First-principles data

Formula, Symmetry, System, Functional, Remark, Highest Γ-point phonon frequency [cm^-1], expt.
TaNb2S2Se4, P3m1, -, r²SCAN+rVV10, without LO-TO splitting, 376, -
B2 VRu, Pm3̄m, -, PET-OMat-S (machine-learned potential), without LO-TO splitting, 95, -
tetragonal IrCu, I4₁/amd, -, PBEsol, without LO-TO splitting, 233, -
trigonal HfMoC, P31m, -, PBEsol, without LO-TO splitting, 657, -
rhombohedral Mg₂Sc₃CrS₈, R3̄m, -, r2SCAN, without LO-TO splitting, 380, -
fergusonite cerium orthoniobate, -, -, r²SCAN+U, without LO-TO splitting, 798, "highest zone-centre phonon = 801.3 cm⁻¹ (polycrystal, Raman)"
rhombohedral AuInS₂, R3̄m, -, PET-OMAD-S (machine-learned potential), without LO-TO splitting, 418, -
Hf3V2In, Cmmm, -, HISS, without LO-TO splitting, 231, -
tetragonal CaZnCuGe₂, I4̄m2, -, PBEsol, without LO-TO splitting, 257, -
Hf3Cu4Si4, Immm, -, r2SCAN, has imaginary modes; without LO-TO splitting, 401, -
orthorhombic InAlB₂P₄, Pmm2, -, HSE06, without LO-TO splitting, 677, -
trigonal ordered Hg₀.₅Cd₀.₅S, P3m1, -, r²SCAN+rVV10, without LO-TO splitting, 296, -
cubic YbTe (ytterbium(II) telluride), Fm3̄m, -, rVV10, without LO-TO splitting, 113, zone-centre TO phonon = 98 cm⁻¹ (IR)
monoclinic CsNaH₄N₂, Pm, -, r2SCAN, without LO-TO splitting, 3475, -
Mg(OH)F, Pnma, -, r2SCAN, without LO-TO splitting, 3813, -
orthorhombic SrCa₂SSe₂, Immm, (001) in-plane biaxial strain of -3.6%, r2SCAN, without LO-TO splitting, 274, -
tetragonal FeAl₂B₂, P4/mbm, -, r2SCAN, without LO-TO splitting, 852, -
monoclinic PtInF₆, C2/m, -, optB88-vdW, without LO-TO splitting, 498, -
Co4PdNi, P-6m2, -, PBEsol, without LO-TO splitting, 315, -
trigonal KLuSe₂, P3̄m1, -, PBEsol, without LO-TO splitting, 182, -
rhombohedral HgCd₂O₃, R3̄m, -, r2SCAN, without LO-TO splitting, 659, -
orthorhombic Cd₂Hg₂SeTe₃, Pmm2, -, PET-OMat-S (machine-learned potential), without LO-TO splitting, 150, -
orthorhombic GePb₅C₂, Pmm2, -, PET-MAD-S 1.6 (machine-learned potential), without LO-TO splitting, 511, -
rhombohedral CaBi₂S₄, R3̄m, -, rVV10, without LO-TO splitting, 264, -